## amorphous Si0.95Ca0.05O0.13N1.21
r2SCAN results
remark: a learned potential made the glass
ε_s: 9.138

## CH8N4O4S in P-1, triclinic
HSE06+D3(BJ) results
remark: doubtful
reciprocal of the direction-averaged inverse hole effective mass: 4.297 mₑ

## Ni6CaB4 in P-3m1, trigonal
r2SCAN results
average QTAIM atomic volume of Ca: 14.4 Å³
average QTAIM atomic volume of Ni: 13.4 Å³
average QTAIM atomic volume of B: 8.5 Å³

## amorphous InGaZnO4, As on In's site, mean over sites, Fermi level at the valence band's top, against black As and tetragonal In
r2SCAN results
remark: the same calculation in HSE06 failed its lab check; a learned potential made the glass
formation energy E^f[X^q] at q = +2: -0.38 eV
formation energy E^f[X^q] at q = +1: 1.14 eV
formation energy E^f[X^q] at q = 0: 1.71 eV

## La2(SeO3)2(SeO4) in C2/c
HSE06 results
theoretical minimum vertical gap between the valence and conduction bands: 5.35 eV

## c-Si, fluorine at an interstitial site neighboring fluorine at an interstitial site
HSE06 results
(+2/0) thermodynamic transition level above the valence band edge: 0.02 eV
(+2/0) thermodynamic transition level below the conduction band edge: 1.12 eV

## Tl2HgS2 in P-1
r2SCAN results
ΔE_f: -0.3 eV per atom

## R-3m Th3N4(0001) on Fm-3m Mg2Si(111)
r²SCAN+rVV10 results
work of interfacial separation: 1.01 J/m2
shortest distance across the interface: 2.13 Å
interface dipole potential: 0.000697 eV

## MnLi3O4 in Pmn21, orthorhombic
r²SCAN+U results
remark: the magnetic order is undecided
largest local moment: 1.58 μ_B
magnetization: 0.28 T
min(E_non-FM) − E_FM: 0.0 meV per magnetic atom

## Bi2S3O12 in C2/c, monoclinic, hole carriers
HSE06 + SOC results
(PF/τ)_max (300 K): 15 ×10¹⁰ W/(m K² s)

## TaS2 in P63mc
optB86b-vdW results
energy barrier for interlayer sliding: 1.45 meV/Å²
interlayer slip barrier (harder-to-shear interface if there are two): 1.45 meV/Å²

## PtPd2Rh in P63/mmc, hexagonal
r2SCAN results
imaginary part of the dielectric constant due to interband transitions at 0.5 eV: 201
imaginary part of the dielectric constant due to interband transitions at 0.75 eV: 119
imaginary part of the dielectric constant due to interband transitions at 1 eV: 67
imaginary part of the dielectric constant due to interband transitions at 1.25 eV: 41
imaginary part of the dielectric constant due to interband transitions at 1.5 eV: 31
imaginary part of the dielectric constant due to interband transitions at 2 eV: 21

## ordered Ir2Te1.25S1.75 in P1, triclinic, (001) plane strained biaxially by +2.4%
HSE06 results
theoretical lowest direct bandgap: 0.535 eV
median ħω of optical transitions: 2.847 eV

## Co2PtPdCuSi in P-4m2, 2 + 2 superlattice
r2SCAN results
DOS within ~0.4 eV of E_F: 0.660 states/eV per atom
spin polarization ratio near the Fermi energy: -57.45 %
max. atomic spin moment m_s: 2.176 μ_B

## NiAs-type BeTe in P63/mmc, hexagonal
r2SCAN results
theoretical electronic band gap: 0.0 eV
lab value: BeTe (F-43m): band gap = 2.8 eV (indirect)

## ZrZnF6 in R-3, rhombohedral, uniaxial strain ∥ [0001]: -0.8%
r2SCAN results
mean clamped-ion dielectric constant: 2.118
n_avg (long-wavelength limit, mean over directions): 1.455
linear birefringence (e-ray index minus o-ray index): 0.000

## Y2NbRh3 in R-3m
r2SCAN results
imaginary part of the dielectric constant due to interband transitions at 3 eV: 17
imaginary part of the dielectric constant due to interband transitions at 5 eV: 9.1

## Zr3PrF15 in R3m, rhombohedral
r2SCAN results
shortest Zr–F bond length: 1.98 Å
shortest Pr–F bond length: 2.36 Å

## Pt4Cu in I4/m, tetragonal, +1.6% equibiaxial strain in (001), other strain components zero
PBEsol results
wavenumber of the lowest-lying optical phonon at the Brillouin zone centre (negative if imaginary): 94.87 cm^-1

## WCo2Ge3 in P-4m2, tetragonal, at the lattice parameters of Co2WSi3
MACE-MPA-0 (machine-learned potential) results
arithmetic mean of the Voigt and Reuss shear moduli: 59.50 GPa
VRH-averaged elastic modulus E: 166.3 GPa
elastic stiffness constant C11: 348.2 GPa
elastic stiffness constant C12: 230.6 GPa
elastic stiffness constant C13: 225.5 GPa
elastic stiffness constant C33: 387.5 GPa

## RhTiAs in Pnma, orthorhombic
r2SCAN results
solar absorptivity of the opaque material: 44 %
daylight transmission at 10 nm thickness: 19 %
width of the hyperbolic region: 0.00 eV
average interband ε₂ between 800 and 2500 nm: 38

## HfZrRh2Cu2In2 in P-4m2
r2SCAN results
density of states at the Fermi energy including spin-orbit interaction: 0.60 per eV per atom

## CrO3 in Ama2, orthorhombic
r²SCAN+rVV10 results
mean phonon frequency ⟨ω⟩ for Cr atoms: 421 cm^-1
mean phonon frequency ⟨ω⟩ for O atoms: 437 cm^-1

## Ru4Be3Si in P4/mmm, (102) surface
r2SCAN results
surface formation energy: 2.7 J/m2

## Nb9O25P in I-4, tetragonal, hafnium replacing niobium, 8g site at (0.11, 0.22, -0.01)
r²SCAN with HSE06 band edges results
remark: By its imaginary polar vibration the perfect crystal would distort at 0 K, and these numbers are for the undistorted form
number of unpaired electrons in the +2 charge state: 1
number of unpaired electrons in the +1 charge state: 0.00
number of unpaired electrons in the -1 charge state: 0.00

## VNb2C2 in C2/m, monoclinic, (001) slab, film thickness 11.0 Å
v2-sregTM results
vacuum work function: 3.4 eV

## TiP3N6 in P1, triclinic
r²SCAN+rVV10 results
net magnetic moment μ: 0.1 Bohr magnetons per atom

## BeZn2Se3 in Cmc21, orthorhombic
r2SCAN results
ΔE_f: -0.9 eV per atom

## Ir2Ru6Cr in C2/m, monoclinic
r2SCAN results
net magnetic moment μ: 0.0 Bohr magnetons per atom

## Hf2S in P63/mmc, hexagonal
Meep, on r²SCAN results
wire-grid extinction ratio (ER) at λ = 365 nm: 21.2 dB
transmittance of the wire-grid polariser at a wavelength of 365 nm: 66 %

## moschelite (HgI)
HSE06 results
theoretical electronic band gap: 2.2 eV
lab value: band gap = 2.37 eV (at 300 K, by optical absorption, on a single crystal)

## AgAsS2 in C2/c
r2SCAN results
main component V_zz of the EFG tensor at As: -18.0 ×10²¹ V/m²
arsenic electric field gradient (EFG) asymmetry parameter: 0.31
As NQCC (absolute value): 136 MHz
highest nuclear quadrupole resonance frequency of arsenic: 68.8 MHz